Calculated properties

Ba7Pd2Ag2 (space group Imm2) by r2SCAN => DOS(EF) 0.75 per eV per atom
La2ScIr4Ga3 (space group P-4m2) by r2SCAN => volume-specific absorption cross-section σ_abs/V of a small sphere in H₂O (400–700 nm) 12 μm²/μm³, volume-specific absorption cross-section σ_abs/V of a small sphere in H₂O (700–1350 nm) 4.9 μm²/μm³
Hf3Ir2Au3 (space group P-62m) by r2SCAN => rigidity modulus 70.8 GPa, elastic modulus 187 GPa, Poisson coefficient 0.32, crystal density 17.2 g/cm³, bulk modulus 176 GPa, universal anisotropic index 0.03
langasite-type Ba3Co3(TeO6)(PO4)2, 300 K by r2SCAN+U => a-axis lattice thermal conductivity 1.2 W/mK, κ_lat (b axis) 1.2 W/mK, lattice thermal conductivity along the c axis 2.0 W/mK
Y2TaTe5 (space group Pnma) by r2SCAN+rVV10 (remark: the magnetic order is undecided) => maximum on-site magnetic moment 0.68 μB, magnetization 0.05 T, magnitude of the spin polarization at the Fermi level 100 %, magnetic energy difference ΔE = E_other − EFM (lowest-energy other order) 3 meV per magnetic atom
AgZnGaS3 (space group Cm), Ga vacancy (V_{Ga}), at the defect's most favorable μ limit by r2SCAN with HSE06 band edges => E_form at the VBM (q = +1) 1.68 eV, E_form at the VBM (q = -2) 3.51 eV, E_form at the VBM (q = -3) 5.17 eV
Ra3SrTi4O12(100) surface (space group I4mm) by band alignment in G0W0 (on r2SCAN's bands) (remark: from the mean of two faces 3.8 eV apart; a learned potential puts a cut that couldn't be used 0.20 J/m² lower; the crystal distorts in a learned potential) => surface quasiparticle ionisation energy (IE) from G_0W_0 5.63 eV, electron affinity χ of the lowest-energy surface from G_0W_0 2.05 eV
CsCu2Sc3Te6 (space group C2/m) by r2SCAN+rVV10 => Te 5s PDOS per atom integrated over occupied states 1.8, centroid of the occupied Te 5s PDOS (E_VBM = 0) -11.46 eV, Te 5p PDOS per atom integrated over occupied states 4.7, centroid of the occupied Te 5p PDOS (E_VBM = 0) -2.99 eV
potarite (PdHg) by r2SCAN => average on-site force constant of Pd 77 N/m, average on-site force constant of Hg 104 N/m
LiSCN (space group Pnma) by r2SCAN+rVV10 => isochoric specific heat capacity (298 K) 1.14 J/(g K)
MnTaWO6 (space group P4_2nm) by r2SCAN+U => elastic constant C11 259 GPa, elastic constant C12 163 GPa, elastic constant C13 149 GPa, elastic constant C33 332 GPa, elastic constant C44 84.1 GPa, elastic constant C66 179 GPa
Cr2B3 (space group Cmcm) by r2SCAN+rVV10 => volume per atom 7.7 Å³/atom; vs experiment: volume = 8.10 Å³/atom (diffraction)
TlCu6O8Br (space group Fm-3m) by r2SCAN => magnitude of CQ(O) 5.25 MHz, highest O NQR frequency 1.57 MHz
Ca4Si2O7F2 (space group P21/c), Ca vacancy, site 4e at 0.33 0.14 0.92 by r2SCAN with HSE06 band edges (remark: further charges may be stable) => full width at half maximum of the emission band at 300 K for electron capture at charge -1 0.80 eV
SrBiPtO6 (space group P312) by r2SCAN => Fermi-level DOS projected onto Sr 4d orbitals (per eV per Sr atom) 0.049, Fermi-level DOS projected onto Bi 6s orbitals (per eV per Bi atom) 0.018, Fermi-level DOS projected onto Bi 6p orbitals (per eV per Bi atom) 0.041, Fermi-level DOS projected onto Pt 5d orbitals (per eV per Pt atom) 1.28, Fermi-level DOS projected onto O 2p orbitals (per eV per O atom) 0.41
Nb4O5(201) surface (space group P4_2/nmc), 2 O termination above O, 2 O and Nb by r2SCAN => specific surface energy 1.51 J m-2